Computed values

Q: What does r²SCAN give for TaMgLaSrO6 [Pc]?
A: The Vzz at the Ta nucleus is -2.76 ×10²¹ V/m², the EFG asymmetry parameter η at the Ta site is 0.90, the Ta quadrupolar coupling magnitude is 211 MHz and the maximum tantalum nuclear quadrupole resonance (NQR) frequency is 41.3 MHz.

Q: What does r²SCAN give for Al4PtPdY2 [Amm2]?
A: The Vzz at the Pd nucleus is 4.13 ×10²¹ V/m², the EFG asymmetry parameter η at the Pd site is 0.24, the Pd quadrupolar coupling magnitude is 65.9 MHz and the maximum palladium nuclear quadrupole resonance (NQR) frequency is 19.5 MHz.

Q: What does r2SCAN+U give for Sr2MnSnO6 [Fm-3m]?
A: The Vzz at the Sr nucleus is 0.00 ×10²¹ V/m², the Vzz at the Mn nucleus is -0.017 ×10²¹ V/m², the EFG asymmetry parameter η at the Mn site is 0.00, the Mn quadrupolar coupling magnitude is 0.140 MHz, the maximum manganese nuclear quadrupole resonance (NQR) frequency is 0.042 MHz and the Vzz at the Sn nucleus is 0.022 ×10²¹ V/m².

Task: estimate the r2SCAN+rVV10 result for V2O5 [Cmcm].
Answer: Vzz at the V nucleus 0.46 ×10²¹ V/m², EFG asymmetry parameter η at the V site 0.28, V quadrupolar coupling magnitude 0.579 MHz and maximum vanadium nuclear quadrupole resonance (NQR) frequency 0.123 MHz
When V2O5 (Pmmn) is measured, the field gradient asymmetry is 0.04 (for V, by nuclear magnetic resonance, on a single crystal) and the quadrupole coupling is 0.805 MHz (for V, for ⁵¹V, by nuclear magnetic resonance, on a single crystal).